Calculated properties

phonons alone in r2SCAN, at 300 K predicts that Rh$_{6}$Sn$_{5}$B$_{2}$ (rhodium tin boride) (P-62m) has an electron mean free path λ at 300 K (r2SCAN) of 13.2 nm. r2SCAN gives Rb$_{3}$AgO$_{2}$ (rubidium silver oxide) (Ibam) a magnetization M of 0.00 μB/atom. PBEsol predicts that cubic boron monoarsenide (at 2.5 GPa) has a volume of 13.4 Å³ per atom. When BAs (F-43m) at ambient pressure is measured, the volume is 13.63 Å³/atom (diffraction). HSEsol predicts that Cs$_{2}$TeI$_{6}$ (cesium hexaiodotellurate(IV)) (Fm-3m) has a calculated band-gap energy of 1.96 eV. When Cs2TeI6 (Fm-3m) is measured, the optical gap is 1.5 eV (powder, 300 K, UV-visible absorption onset). r2SCAN predicts that Dy$_{2}$AuAl$_{6}$Si$_{4}$ (dysprosium gold aluminum silicide) (R-3m) has a formation enthalpy of -0.44 eV per atom. mBJ gives AsB$_{2}$Sb (R3m) (+1.5% uniaxial strain along [0001]) a direction-averaged hole mass m$_{h}$ (harmonic mean) of 0.248 mₑ. anisotropic Eliashberg theory in PBEsol predicts that Sr$_{2}$InGe$_{2}$ (strontium indium germanide) (P4/mbm) has a superconducting transition temperature from anisotropic Eliashberg theory of 4.4 K. AMSET in r2SCAN with spin-orbit coupling gives AlBr$_{3}$CaTe (P3m1) (temperature: 300, carriers: holes, doping: 19) a p-type carrier mobility at 300 K computed with AMSET of 26 cm² V⁻¹ s⁻¹ and a p-type Seebeck coefficient S (10¹⁹ cm⁻³, 300 K, AMSET) of 275 μV K⁻¹. LDA gives the Nb-Ta compound NbTa (Pm-3m) (on the lattice of NbW) a calculated band-gap energy of 0.00 eV. PBEsol with the coupling to phonons predicts that HfZrN (P3m1) has a γ of 12.55 mJ/(mol K²). r2SCAN gives K$_{3}$AgO$_{2}$ (potassium silver oxide) (Ibam) a mass per unit volume of 3.50 g/cm3 and an E$_{coh}$ per atom of 2.90 eV per atom. Experimentally, K3AgO2 (P212121) has a density of 3.45 g/cm³ (single crystal). PBEsol gives Na$_{2}$LiRh$_{3}$O$_{6}$ (sodium lithium rhodium oxide) (C2/m) a B$_{0}$ of 129 GPa. r2SCAN+rVV10 gives Br$_{3}$In$_{5}$Se$_{5}$ (P3m1) a mass per unit volume of 5.26 g/cm3, an energy above the convex hull of competing phases of 27 meV per atom and an E$_{coh}$ per atom of 3.16 eV per atom. VASP (PBEsol with hybrid band edges) gives 10^19.2 cm⁻³ Mg-doped Ga$_{2}$O$_{3}$ from growth at 1300 °C and anion share 1 an acceptor level above the valence band maximum of 1.14 eV. PBE+D3 gives a sheet of Sb$_{2}$Se$_{2}$Te (R-3m) (1 layer) an energy of cleavage of 0.35 J m-2. r2SCAN+rVV10 predicts that RbGeBr3 (R3m) has a mass per unit volume of 3.93 g/cm3, an energy above the convex hull of competing phases of 20 meV per atom and an E$_{coh}$ per atom of 3.04 eV per atom. PBEsol predicts that ScTiN$_{2}$ (scandium titanium nitride) (P4/nmm) (2 + 2 superlattice) has a bulk resistivity at room temperature of 39.4 μΩ·cm. r2SCAN gives β-MoB2 (R-3m) a volume of 9.1 Å³ per atom. Measurements on MoB2 (P6/mmm) find a volume of 8.27 Å³/atom (diffraction). r2SCAN+rVV10 predicts that Hg3(BO3)2 (R-3c) has a mass per unit volume of 8.19 g/cm3, an energy above the convex hull of competing phases of -20 meV per atom and an E$_{coh}$ per atom of 4.35 eV per atom. r2SCAN gives MnWN2 (P63/mmc) a G of 137 GPa and an elastic modulus of 353 GPa. r2SCAN gives Ni2CoSe2 (C2) a magnetization M of 0.00 μB/atom. WC gives half-Heusler FeSbTa a wavenumber of the lowest-lying optical phonon at the Brillouin zone centre (negative if imaginary) of 183.0 cm^-1. PET-OMat-S+D3(BJ) (machine-learned potential) predicts that GaAl$_{2}$As$_{3}$ (gallium aluminum arsenide) (P3m1) has an average lattice thermal conductivity at 300 K of 39.85 W/m-K, an in-plane (⊥ c) lattice thermal conductivity at 300 K of 41.79 W/m-K, a phonon thermal conductivity along the c-axis at 300 K of 35.96 W/m-K and a κ$_{l}$,avg (300 K, no isotope scattering) of 40.24 W/m-K. r2SCAN+U gives LiVF$_{5}$ (lithium vanadium fluoride) (C2/c) (remark: the magnetic order is undecided) a site magnetic moment (max.) of 0.77 μB, a J$_{s}$ of 0.14 T and a magnetic energy difference ΔE = E$_{other}$ − E$_{FM}$ (lowest-energy other order) of 0.0 meV per magnetic atom.